Calculated properties

At the DFT (LDA) level, carbon (R3̄m) (-2% (0001) biaxial strain) shows an atomic volume of 8.5 Å3/atom. When unstrained C (Fd-3m) is measured, the volume is 5.67 Å³/atom (303 K, diffraction). According to DFT-PBEsol, rocksalt scandium arsenide has an atomic volume of 19.8 Å3/atom. When it is measured, the volume is 20.39 Å³/atom (diffraction). According to r2SCAN+rVV10, RbHgScF6 (Pmmm) (no spin) has an atomic volume of 17.9 Å3/atom. At the DFT-r2SCAN level, Li₂PbSiS₄ (I4̄2m) shows an atomic volume of 20.4 Å3/atom.